Simulation summary

Pd4AgAl5 [P4/mmm] by DFT (r2SCAN) (remark: metallic, and in good metals electrons carry most of the heat) => electronic thermal conductivity by Wiedemann Franz at 300 K 84 W/(m K), bulk over shear modulus 2.88, longitudinal sound speed 5.44 km/s, transverse sound speed 2.65 km/s, mean sound speed 2.98 km/s, Debye temperature 363 K, minimum lattice thermal conductivity 1.0 W/(m K)
Pt2CuAl [P4/mmm] by DFT (r2SCAN) (remark: metallic, and in good metals electrons carry most of the heat) => electronic thermal conductivity by Wiedemann Franz at 300 K 66 W/(m K), bulk over shear modulus 2.37, longitudinal sound speed 4.84 km/s, transverse sound speed 2.52 km/s, mean sound speed 2.82 km/s, Debye temperature 350 K, minimum lattice thermal conductivity 0.96 W/(m K)
hexagonal La7Rh3 [P63mc] by DFT (r2SCAN) (remark: metallic, and in good metals electrons carry most of the heat) => electronic thermal conductivity by Wiedemann Franz at 300 K 2.5 W/(m K), bulk over shear modulus 3.66, longitudinal sound speed 2.93 km/s, transverse sound speed 1.31 km/s, mean sound speed 1.48 km/s, Debye temperature 143 K, minimum lattice thermal conductivity 0.32 W/(m K)
cubic Mn3AuN [Pm-3m] by DFT (r2SCAN) (remark: metallic, and in good metals electrons carry most of the heat) => electronic thermal conductivity by Wiedemann Franz at 300 K (PBEsol) 24 W/(m K), bulk over shear modulus 1.66, longitudinal sound speed 5.34 km/s, transverse sound speed 3.08 km/s, mean sound speed 3.42 km/s, Debye temperature 434 K, minimum lattice thermal conductivity 1.2 W/(m K)
EuPb3 [Pm-3m] by DFT (r2SCAN) (remark: metallic, and in good metals electrons carry most of the heat) => electronic thermal conductivity by Wiedemann Franz at 300 K (PBEsol) 37 W/(m K), bulk over shear modulus 1.86, longitudinal sound speed 2.64 km/s, transverse sound speed 1.48 km/s, mean sound speed 1.64 km/s, Debye temperature 157 K, minimum lattice thermal conductivity 0.32 W/(m K)
W2CoNiP4 [P-3m1] by DFT (r2SCAN) (remark: metallic, and in good metals electrons carry most of the heat) => electronic thermal conductivity by Wiedemann Franz at 300 K 22 W/(m K), bulk over shear modulus 1.63, longitudinal sound speed 6.43 km/s, transverse sound speed 3.74 km/s, mean sound speed 4.15 km/s, Debye temperature 522 K, minimum lattice thermal conductivity 1.4 W/(m K)
hexagonal ZrBe5 [P6/mmm] by DFT (r2SCAN) (remark: metallic, and in good metals electrons carry most of the heat) => electronic thermal conductivity by Wiedemann Franz at 300 K 24 W/(m K), bulk over shear modulus 1.14, longitudinal sound speed 8.79 km/s, transverse sound speed 5.59 km/s, mean sound speed 6.14 km/s, Debye temperature 838 K, minimum lattice thermal conductivity 2.3 W/(m K)
Hf3InC2 [P63/mmc] by DFT (r2SCAN) (remark: metallic, and in good metals electrons carry most of the heat) => electronic thermal conductivity by Wiedemann Franz at 300 K 42 W/(m K), bulk over shear modulus 1.35, longitudinal sound speed 5.21 km/s, transverse sound speed 3.18 km/s, mean sound speed 3.51 km/s, Debye temperature 416 K, minimum lattice thermal conductivity 1.0 W/(m K)
Cu6ZnGa [P-6m2] by DFT (r2SCAN) (remark: metallic, and in good metals electrons carry most of the heat) => electronic thermal conductivity by Wiedemann Franz at 300 K 160 W/(m K), bulk over shear modulus 2.94, longitudinal sound speed 4.94 km/s, transverse sound speed 2.39 km/s, mean sound speed 2.69 km/s, Debye temperature 349 K, minimum lattice thermal conductivity 1.0 W/(m K)
MnP-type ZrTe, temp. 300 K by DFT (r2SCAN) (remark: metallic, and in good metals electrons carry most of the heat; the lattice part leaves out scattering by electrons, so may be too high) => electronic thermal conductivity by Wiedemann Franz at 300 K 9.1 W/(m K), lattice thermal conductivity 7.1 W/(m K), isotopically pure lattice thermal conductivity 7.4 W/(m K), lattice thermal conductivity in 100 nm grains 4.9 W/(m K), lattice thermal diffusivity 4.4 mm²/s, isochoric heat capacity 1.60 MJ/(m³ K), heat capacity weighted anharmonic linewidth percent of frequency 0.72
hexagonal ErPdAl [P-62m] by DFT (r2SCAN) (remark: metallic, and in good metals electrons carry most of the heat) => electronic thermal conductivity by Wiedemann Franz at 300 K 24 W/(m K), bulk over shear modulus 3.13, longitudinal sound speed 4.21 km/s, transverse sound speed 1.99 km/s, mean sound speed 2.24 km/s, Debye temperature 249 K, minimum lattice thermal conductivity 0.63 W/(m K)
monoclinic Ni2B [C2/m] by DFT (r2SCAN) (remark: metallic, and in good metals electrons carry most of the heat) => electronic thermal conductivity by Wiedemann Franz at 300 K 86 W/(m K), bulk over shear modulus 2.36, longitudinal sound speed 6.78 km/s, transverse sound speed 3.53 km/s, mean sound speed 3.95 km/s, Debye temperature 568 K, minimum lattice thermal conductivity 1.8 W/(m K)
TiTaSi2P2 [P4mm] by DFT (r2SCAN) (remark: metallic, and in good metals electrons carry most of the heat) => electronic thermal conductivity by Wiedemann Franz at 300 K (PBEsol) 36 W/(m K), bulk over shear modulus 1.82, longitudinal sound speed 6.62 km/s, transverse sound speed 3.73 km/s, mean sound speed 4.15 km/s, Debye temperature 502 K, minimum lattice thermal conductivity 1.3 W/(m K)
hexagonal Zr3NiCu2Al3 [P-62m] by DFT (r2SCAN) (remark: metallic, and in good metals electrons carry most of the heat) => electronic thermal conductivity by Wiedemann Franz at 300 K 13 W/(m K), bulk over shear modulus 1.75, longitudinal sound speed 6.27 km/s, transverse sound speed 3.57 km/s, mean sound speed 3.97 km/s, Debye temperature 466 K, minimum lattice thermal conductivity 1.2 W/(m K)
Sc5Se6 [C2/m] by DFT (r2SCAN) (remark: metallic, and in good metals electrons carry most of the heat) => electronic thermal conductivity by Wiedemann Franz at 300 K 21 W/(m K), bulk over shear modulus 1.48, longitudinal sound speed 5.30 km/s, transverse sound speed 3.16 km/s, mean sound speed 3.50 km/s, Debye temperature 373 K, minimum lattice thermal conductivity 0.83 W/(m K)
orthorhombic MnB4 [Pnnm] by DFT (r2SCAN) (remark: metallic, and in good metals electrons carry most of the heat) => electronic thermal conductivity by Wiedemann Franz at 300 K (PBEsol) 20 W/(m K), bulk over shear modulus 1.06, longitudinal sound speed 11.8 km/s, transverse sound speed 7.63 km/s, mean sound speed 8.37 km/s, Debye temperature 1290 K, minimum lattice thermal conductivity 4.0 W/(m K) [experiment: MnB4 (monoclinic, P21/c): Debye temperature = 1095 K (calorimetric, thermal-relaxation calorimetry)]
Ti2TaRh [P4/mmm] by DFT (r2SCAN) (remark: metallic, and in good metals electrons carry most of the heat) => electronic thermal conductivity by Wiedemann Franz at 300 K (PBEsol) 22 W/(m K), bulk over shear modulus 2.51, longitudinal sound speed 5.28 km/s, transverse sound speed 2.70 km/s, mean sound speed 3.02 km/s, Debye temperature 357 K, minimum lattice thermal conductivity 0.94 W/(m K)
ErP [Fm-3m] by DFT (r2SCAN) (remark: metallic, and in good metals electrons carry most of the heat) => electronic thermal conductivity by Wiedemann Franz at 300 K 26 W/(m K), bulk over shear modulus 1.37, longitudinal sound speed 5.00 km/s, transverse sound speed 3.04 km/s, mean sound speed 3.36 km/s, Debye temperature 357 K, minimum lattice thermal conductivity 0.79 W/(m K)
orthorhombic Ti3B4 [Immm], temp. 300 K by DFT (r2SCAN) (remark: metallic, and in good metals electrons carry most of the heat; the lattice part leaves out scattering by electrons, so may be too high) => electronic thermal conductivity by Wiedemann Franz at 300 K 56 W/(m K), lattice thermal conductivity 93 W/(m K), isotopically pure lattice thermal conductivity 100 W/(m K), lattice thermal conductivity in 100 nm grains 27 W/(m K), lattice thermal diffusivity 33 mm²/s, isochoric heat capacity 2.80 MJ/(m³ K), heat capacity weighted anharmonic linewidth percent of frequency 0.34
hexagonal Y3Mg3PdGe2 [P-62m] by DFT (r2SCAN) (remark: metallic, and in good metals electrons carry most of the heat) => electronic thermal conductivity by Wiedemann Franz at 300 K 17 W/(m K), bulk over shear modulus 1.44, longitudinal sound speed 5.40 km/s, transverse sound speed 3.24 km/s, mean sound speed 3.59 km/s, Debye temperature 383 K, minimum lattice thermal conductivity 0.85 W/(m K)
hexagonal Zr4C2TeSe [P-6m2] by DFT (r2SCAN) (remark: metallic, and in good metals electrons carry most of the heat) => electronic thermal conductivity by Wiedemann Franz at 300 K 38 W/(m K), bulk over shear modulus 1.45, longitudinal sound speed 6.36 km/s, transverse sound speed 3.81 km/s, mean sound speed 4.21 km/s, Debye temperature 484 K, minimum lattice thermal conductivity 1.2 W/(m K)
hexagonal LaNi2Ir3 [P6/mmm] by DFT (r2SCAN) (remark: metallic, and in good metals electrons carry most of the heat) => electronic thermal conductivity by Wiedemann Franz at 300 K 30 W/(m K), bulk over shear modulus 2.37, longitudinal sound speed 4.85 km/s, transverse sound speed 2.52 km/s, mean sound speed 2.82 km/s, Debye temperature 332 K, minimum lattice thermal conductivity 0.86 W/(m K)
tetragonal Hf2Zr3Zn [P4/mmm] by DFT (r2SCAN) (remark: metallic, and in good metals electrons carry most of the heat) => electronic thermal conductivity by Wiedemann Franz at 300 K 11 W/(m K), bulk over shear modulus 2.38, longitudinal sound speed 4.16 km/s, transverse sound speed 2.16 km/s, mean sound speed 2.42 km/s, Debye temperature 259 K, minimum lattice thermal conductivity 0.61 W/(m K)
AlB2-type BaGa2 [P6/mmm] by DFT (r2SCAN) (remark: metallic, and in good metals electrons carry most of the heat) => electronic thermal conductivity by Wiedemann Franz at 300 K 8.9 W/(m K), bulk over shear modulus 1.44, longitudinal sound speed 3.86 km/s, transverse sound speed 2.32 km/s, mean sound speed 2.56 km/s, Debye temperature 249 K, minimum lattice thermal conductivity 0.50 W/(m K)